First-principles data

crystal  space group  system  functional  volume [A^3/atom]  experiment
C19H15BiO4S  P-1  -  r²SCAN+rVV10  10.5  -
CePt5  P6/mmm  -  r2SCAN  18.4  volume = 18.19 Å³/atom (diffraction)
Li3Pm2DySe6  C2/m  -  r2SCAN  24.1  -
CdSiP2 chalcopyrite  -  +1.5% uniaxial strain along [100]  N12  20.6  -